- VTi3 (Fm-3m, #225): WC (remark: doubtful) DOS near E_F (about ±0.2 eV) 1.509 states/eV per atom, mean magnitude of the group velocity on the Fermi surface 2.450 10⁵ m/s, largest local spin magnetic moment μ_spin 1.534 μB
- Hf3RhCu2Al3 (P-62m): r²SCAN cell volume per atom 16.4 Å3/atom
- CaPt2Si(10-11) surface (P6222, #180): r²SCAN vacuum work function 3.26 eV
- ordered Mg0.5Zn0.5O (R-3m, #166): HSE06 theoretical minimum direct energy gap 3.97 eV, theoretical E_gap with SO coupling 3.47 eV [observed: Mg0.5Zn0.5O (alloy): band gap = 4.5 eV (film); Mg0.5Zn0.5O (alloy, P63mc): band gap = 4.5 eV (film)]
- Sr6PN (C2/m, #12): r2SCAN+rVV10 cell volume per atom 38.8 Å3/atom
- BYNO (Ba2YNbO6) (I4/m, #87): r²SCAN hull distance 0.0 meV atom⁻¹, cohesion energy 6.56 eV per atom, theoretical density 6.08 g cm⁻³ [observed: Ba2YNbO6 (Fm-3m): density = 6.11 g/cm³]
- H2Cd2O3 (P-3m1): HSE06+D3(BJ) wavenumber of the lowest-lying optical phonon at the Brillouin zone centre (negative if imaginary) 70.75 1/cm
- Cu2MnTe4 (Imma, #74): r2SCAN+SOC magnetic anisotropy constant K 1.11 MJ/m³, magneto-crystalline anisotropy energy E_MCA 1.2 meV per magnetic atom, magnetocrystalline anisotropy field μ₀H_A 13 T, magnetic hardness parameter 5.57, theoretical (BH)_max 9 kJ/m³, net spin magnetization 0.21 T
- AgBSe2 (Cc, #9), at 8 GPa: GGA-PBEsol wavenumber of the lowest-lying optical phonon at the Brillouin zone centre (negative if imaginary) 49.72 1/cm
- Au2InGaO4 (P-3m1, #164): strained cells' levels (r2SCAN, without spin-orbit coupling) deformation potential E_def of the valence band 4.3 eV
- SrNiF4 (P21/c, #14): r2SCAN+U and HSE06 maximum polar-mode LO frequency ω_LO 523 1/cm
- Pt5AlSi (P4/mmm, #123): r²SCAN EFG tensor eigenvalue V_zz for Al -0.05 ×10²¹ V/m², EFG asymmetry parameter η at the Al site 0.00, Al quadrupolar coupling constant C_Q (absolute value) 0.171 MHz, highest nuclear quadrupole resonance frequency of aluminum 0.051 MHz, EFG asymmetry parameter η at the Si site 0.00
- chalcopyrite CuBSe2, -4.5% equibiaxial strain in (001), other strain components zero: SOGGA11 theoretical lowest direct bandgap 1.105 eV
- Li3TbDy2Se6 (C2/m, #12): r²SCAN electron effective mass for density of states calculations 1.1 mₑ, conduction-band effective DOS at 300 K 3.1e+19 per cm³, energy difference between the first and second conduction bands 0.56 eV, effective hole mass 0.76 mₑ, hole density-of-states effective mass 2.1 mₑ, effective density of states in the valence band at 300 K 7.7e+19 per cm³
- Ag2SnSe3 (Fdd2, #43): r2SCAN+rVV10 electron effective mass for density of states calculations 0.14 mₑ, conduction-band effective DOS at 300 K 1.3e+18 per cm³, energy difference between the first and second conduction bands 0.89 eV, effective hole mass 1.1 mₑ, hole density-of-states effective mass 1.8 mₑ, effective density of states in the valence band at 300 K 6e+19 per cm³
- potassium hexacyanoplatinate(IV) (K2Pt(CN)6) (P-31m, #162): r²SCAN single-crystal elastic constant C11 18.9 GPa, single-crystal elastic constant C12 12.7 GPa, single-crystal elastic constant C13 15.2 GPa, single-crystal elastic constant C33 21.4 GPa, single-crystal elastic constant C44 11.6 GPa, single-crystal elastic constant C15 0.7 GPa
- HfZrTiNb (P4mm, #99): r²SCAN reflectance at 450 nm 53 %, reflectance at 550 nm 58 %, reflectance at 633 nm 60 %, reflectance at 650 nm 60 %
- Ba7Ca16HgBr48 (Cm, #8): r2SCAN0 cell volume per atom 36.7 Å3/atom
- C26H48N2O4 (P-1, #2): r2SCAN+rVV10 EFG tensor eigenvalue V_zz for N -9.15 ×10²¹ V/m², EFG asymmetry parameter η at the N site 0.46, N quadrupolar coupling constant C_Q (absolute value) 4.52 MHz, highest nuclear quadrupole resonance frequency of nitrogen 3.91 MHz
- CrRh12Zn3 (P4/mmm, #123): r²SCAN formation energy per atom -0.14 eV per atom
- LiSrEuPoO6 (Pc, #7): r²SCAN Eu spin moment magnitude (with SOC) 5.94 μB, spin contribution to the total magnetic moment with SOC 5.97 μB per formula unit
- PbGaO(BO3) (Pnma, #62): r²SCAN mean Pb Bader volume 23.8 Å³, mean Ga Bader volume 7.0 Å³, mean B Bader volume 1.7 Å³, mean O Bader volume 13.4 Å³
- GaAl3As2P2 (Pm, #6): r²SCAN (remark: doubtful) electron effective mass m* 0.34 mₑ
- ZnS2 (Pa-3), at 300 K: r²SCAN phonon frequency at 50% of cumulative κ_lat (grain size 100 nm) 63 1/cm, phonon frequency at 90% of cumulative κ_lat (grain size 100 nm) 186 1/cm
- NaICl2 (C2/c, #15), +2% equibiaxial strain in (001), other strain components zero: PBE0 wavenumber of the lowest-lying optical phonon at the Brillouin zone centre (negative if imaginary) 29.35 1/cm
- Nb8Mn (I4/mmm), (211) surface: r²SCAN vacuum work function 4.07 eV
- Sr2CeBiO6 (P21/c, #14): r²SCAN mean Sr Bader volume 17.2 Å³, mean Ce Bader volume 15.5 Å³, mean Bi Bader volume 15.2 Å³, mean O Bader volume 15.4 Å³
- stannite Cu2HgSnSe4 (I-42m, #121), neutral V_Se, Se-rich chemical potentials: r²SCAN defect formation energy without geometry optimisation 2.74 eV, ΔM_net 0.0 μB
- AlB3P2As2 (P3m1, #156): HSE06 DOS near E_F (about ±0.2 eV) 0.067 states/eV per atom
- PtSSe (C2/m, #12): optPBE-vdW formation energy per atom -0.40 eV per atom
- Ru2HfSi (Fm-3m, #225): r2SCAN+rVV10 formation energy per atom -0.85 eV per atom
- Cr3Ir (Pm-3n): r2SCAN+rVV10 atomisation energy per atom 4.74 eV per atom